1. NbS4W (P2/m): rVV10 theoretical band gap 0.00 eV
2. V40BeC16 (P1), no spin: r2SCAN theoretical band gap 0.00 eV
3. AgF4Rb (I4/mcm): HSE06 theoretical band gap 4.00 eV
4. Br3RbSr (R-3): HSE06 theoretical band gap 5.76 eV
5. Hg2S4Si (I-42m): vdW-DF2 theoretical band gap 1.22 eV
6. Bi2Rh3S2 (R-3m): r2SCAN theoretical band gap 0.00 eV
7. H4PdSr2 (Pnma): HSE06 theoretical band gap 2.52 eV
8. Ba2Pd6AuSb (C2/m): HSE06 theoretical band gap 0.00 eV
9. AsIr4La2P3 (P-4m2): r2SCAN theoretical band gap 0.00 eV
10. LaOSe2Sn (P4/nmm): HSE06 theoretical band gap 0.00 eV
11. CsF6LaRb2 (C2/m): HSE06 theoretical band gap 7.58 eV
12. C2H2CdClN3 (C2/c): HSE06 theoretical band gap 5.04 eV
13. 2H-TaSe2 (P63/mmc), +1.2% uniaxial strain along [1-100]: HSE06+D3(BJ) theoretical band gap 0.00 eV; vs observed: unstrained TaSe2 (2H, P63/mmc): band gap = 0 eV (a metal, no gap)
14. Si6TiV2 (C222): r2SCAN theoretical band gap 0.00 eV
15. BrH2RbS (Pmma): HSE06 theoretical band gap 5.33 eV
16. CsCuF6Fe (P1): HSE06 theoretical band gap 4.02 eV
17. LiCeMg2Ge2 (P-3m1): HSE06 theoretical band gap 0.00 eV
18. Ga2GeNa2S6 (Fdd2): DD-r²SCANH with spin-orbit coupling theoretical band gap 4.74 eV; vs observed: band gap = 3.29 eV (orthorhombic)
19. F7Fe5O3 (C2): HSE06 theoretical band gap 1.38 eV
20. Be2Li2S3 (C2/c): HSE06 theoretical band gap 4.71 eV
21. SmRh6Ge4 (P-6m2): r2SCAN (remark: 4f levels left out) theoretical band gap 0.00 eV
22. Al8Ni3Rh3Ru2 (P4/mmm): HSEsol theoretical band gap 0.00 eV
23. Se5Sr6Te (C2/m): HSE06 theoretical band gap 2.88 eV
24. GaAl2N3 (Cm): G0W0 with spin-orbit coupling theoretical band gap 5.23 eV; vs observed: GaAl2N3 (alloy, P63mc): band gap = 4.87 eV (film, optical transmittance and reflectance)